Simulation summary

When IrMg8Sn2 (Immm) is calculated with DFT (r2SCAN), the real part of the dielectric function at 633 nm is 3.4 and the imaginary part of the dielectric constant at a wavelength of 633 nm is 36.
When Al2O3 (R3m) is calculated with WC, the volume is 9.2 Å³ per atom. In experiments on Al2O3 (R-3c), the volume is 8.53 Å³/atom (diffraction).
We ran DFT (r2SCAN) on Ag8CeSe6 (R-3) and found that its energy above the hull (EAH) is 12 meV atom⁻¹, its atomization energy per atom is 3.28 eV/atom and its density ρ is 7.00 g/cm^3.
We ran r2SCAN+U+rVV10 on Cs4Bi2MnCl12 (R-3m) and found that its Vzz(Bi) is -7.18 ×10²¹ V/m², its EFG asymmetry parameter η at the Bi site is 0.01, its unsigned quadrupole coupling constant (QCC) of Bi is 73.2 MHz, its highest nuclear quadrupole resonance frequency of bismuth is 12.2 MHz, its Vzz(Mn) is -0.061 ×10²¹ V/m² and its EFG asymmetry parameter η at the Mn site is 0.04.